Simulation summary

* calcium iron palladium germanide CaFePdGe₂ (I4̄m2): HSE06 (remark: not the ground state) V/N 18.5 A^3/atom
* titanium tin boride Ti₃SnB (P6₃/mmc): r2SCAN CIELAB lightness L* 71, a* 5, colour coordinate b* -9, chroma in the CIE L*a*b* colour space 10
* SbB3O6 (C2): r2SCAN (remark: signs depend on the cell's orientation) linear electrooptic coefficient r61 (electronic only) 0.07 pm/V, linear electrooptic coefficient r43 (electronic only) -0.11 pm/V, linear electrooptic coefficient r63 (electronic only) 0.47 pm/V, linear electrooptic coefficient r41 (electronic only) 0.50 pm/V, linear electrooptic coefficient r12 (electronic only) 0.09 pm/V, linear electrooptic coefficient r22 (electronic only) 0.56 pm/V
* YRhPdGe2 (P4/nmm): r2SCAN CIELAB lightness L* 76, a* 2, colour coordinate b* 5, chroma in the CIE L*a*b* colour space 5
* Sr₄Mg₃Al intermetallic (P4/mmm), neutral Sr vacancy (8-fold site), 32-atom cell: r2SCAN near-Fermi-level density of states (DOS, window half-width ≈ 0.4 eV) 0.783 states/eV per atom
* cerium titanium oxide CeTi₂O₆ (C2/c): r2SCAN + spin-orbit coupling Seebeck coefficient S of the undoped material in its most conductive direction at 900 K 1023 uV/K, Seebeck coeff. (intrinsic, 2nd most conductive direction, 900 K) 1013 uV/K, thermoelectric power of the undoped crystal along its least conducting principal axis at 900 K 1024 uV/K
* Sr₃Ca₃As₄P₂ (P6̄2m), electron carriers: r2SCAN + spin-orbit coupling (remark: The undoped crystal's own electrons and holes change the coefficient by 10 μV/K or more up to 10¹⁸ per cm³ at 600 K and up to 10¹⁹ at 900 K, and the second set's often at heavier doping and lower temperature too. Those values hang on the gap, and on giving electrons and holes the same relaxation time. r2SCAN usually makes a gap too narrow. HSE06 gives these bands a gap of 0.65 eV) (PF/τ)_max (300 K, abs(S) ≥ 100 μV/K) 9.7 ×10¹⁰ W/(m K² s), (PF/τ)_max (600 K, abs(S) ≥ 100 μV/K) 46 ×10¹⁰ W/(m K² s)
* BaHgSiS₄ (Ama2): r2SCAN+rVV10 electron effective mass along [001] 0.84 m₀, effective mass of electrons along the crystallographic b axis 4.6 m₀, electron effective mass along a 5.0 m₀
* cubic Hf3N4 (I-43d): r2SCAN (remark: signs depend on the cell's orientation) ionic contribution to the Pockels coefficient r41 1.13 pm/V
* indium nickel oxide InNiO₃ (Pnma): r2SCAN+rVV10 magnetic moment 0.20 Bohr magnetons per atom
* CoAsS (Pmn2₁), electron carriers: r2SCAN + spin-orbit coupling (remark: The undoped crystal's own electrons and holes change the coefficient by 10 μV/K or more up to 10¹⁹ per cm³ at 300 K, up to 10²⁰ at 600 K and up to 10²⁰ at 900 K, and the second set's often at heavier doping and lower temperature too. Those values, of which some even have their sign reversed, hang on the gap, and on giving electrons and holes the same relaxation time. r2SCAN usually makes a gap too narrow. HSE06 gives these bands a gap of 0.78 eV) thermopower at 900 K for a doping level of 1e+18 cm⁻³ 14 uV/K, thermopower at 900 K for a doping level of 1e+19 cm⁻³ 3 uV/K, thermopower at 900 K for a doping level of 1e+20 cm⁻³ -96 uV/K, thermopower at 900 K for a doping level of 1e+21 cm⁻³ -156 uV/K
* Mn₂CuGa₄ intermetallic (I4/mmm): r2SCAN reflectivity (450 nm) 49 %, reflectivity (550 nm) 51 %, reflectivity (633 nm) 52 %, reflectivity (650 nm) 52 %
* Cu₂HgGeSeTe₃ (Cm): MACE-MPA-0 (machine-learned potential) heat of formation -0.17 eV per atom
* V₃Si₂O₈ (Pc): r2SCAN+U density 4.25 g/cm3, energy above the lowest-energy combination of other phases 26 meV per atom
* nickel palladium oxide NiPd₂O₅ (C2/m): r2SCAN+U magnetic moment 0.00 Bohr magnetons per atom
* chalcopyrite CuGaTe₂ (I4̄2d), at 300 K: r2SCAN+rVV10 lattice thermal conductivity along the a axis 13 W/(m K), b-axis lattice thermal conductivity 13 W/(m K), lattice thermal conductivity along [001] 13 W/(m K) [lab value: thermal conductivity = 0.064 W/(cm K) (chalcopyrite), thermal conductivity = 5.5 W/(m K) (polycrystal, 97% dense, 300 K, absolute steady-state method)]
* Na₃Li₂SbO₅ (C2/m): HSE06 calculated lowest direct bandgap 4.35 eV, calculated band-gap energy (incl. SOC) 4.02 eV, calculated lowest direct bandgap including spin-orbit interaction 4.36 eV
* K₂Os(NO)(NO₂)₂Cl₃ (P2₁/m): r2SCAN Bader partial charge averaged over K sites 0.89 e, Bader partial charge averaged over Os sites 1.67 e, Bader partial charge averaged over N sites 0.33 e, Bader partial charge averaged over Cl sites -0.60 e, Bader partial charge averaged over O sites -0.53 e
* ScZr₂Ir₄Zn intermetallic (R3̄m): r2SCAN wavelength of the dip in reflectivity 430 nm, reflectance at the dip 41 %
* lead zinc sulfide PbZnS₂ (Pmn2₁), at 4 GPa: HSE06 calculated smallest valence-to-conduction band gap at the same k-point 2.192 eV
* K2CaCu6O2(AsO4)4 (C2): r2SCAN heat of formation -1.40 eV per atom
* α-SnSe: r2SCAN0 K0 24 GPa [lab value: bulk modulus = 31 GPa (isothermal)]
* Pd₅Ag₂Cu₂Sn₃ intermetallic (Imm2): PET-OMat-S (machine-learned potential) V/N 16.7 A^3/atom
* yttrium rhodium iridium silicide Y₂Rh₃IrSi₄ (P4̄m2): r2SCAN reflectivity (450 nm) 40 %, reflectivity (550 nm) 52 %, reflectivity (633 nm) 55 %, reflectivity (650 nm) 56 %
* Mg8ZnN6 (P63/mcm): r2SCAN bulk-to-shear modulus ratio 1.54, longitudinal acoustic velocity 8.57 km/s, transverse elastic wave velocity vt 5.06 km/s, Debye sound velocity vD 5.61 km/s, Debye temperature 721 K, κ_min 1.9 W/(m K)
* SrScIn₂ intermetallic (P4/mmm): r2SCAN magnitude of e²qQ/h at the Sc site 11.8 MHz, highest ν_NQR(Sc) 2.52 MHz, electric field gradient (EFG) Vzz at indium nuclei -0.20 ×10²¹ V/m², EFG asymmetry parameter η at the In site 0.00, magnitude of e²qQ/h at the In site 3.68 MHz, highest ν_NQR(In) 0.614 MHz
* PtPd₅Ag₄ intermetallic (P4/mmm), substitutional Ni impurity at the Pd site (site 1 of 3), 1 in 20: PBEsol near-Fermi-level density of states (DOS, window half-width ≈ 0.4 eV) 0.934 states/eV per atom, DOS spin polarization near EF -4.87 %, largest on-site spin moment 0.357 Bohr magnetons
* SiO2 (I41/amd), +1% uniaxial strain along [100], other dimensions held: DD-RSH-CAM calculated bandgap energy 11.79 eV [lab value: unstrained SiO2 (phase not stated): band gap = 8.8 eV (approximate value)]
* Ba₄Mg₃Zn intermetallic (P4/mmm): r2SCAN interband contribution to ε2 at 3 eV 6.7, interband contribution to ε2 at 5 eV 2.1
* Ba3Sr3As4P2 (P-62m): HSE06 calculated largest eigenvalue gap in the neighborhood of the Fermi level 0.971 eV, calculated electronic gap between occupied and empty levels 0.971 eV
* Ca5Pt2Sn5 (C2/m): r2SCAN ρλ along the worst axis 26.6 ×10⁻¹⁶ Ω m²
* NaMnS2 (Pmn21): r2SCAN max. atomic-sphere spin moment ms 3.58 Bohr magnetons, energy change from the most favourable altermagnetic order to the most favourable competing order -37 meV per magnetic atom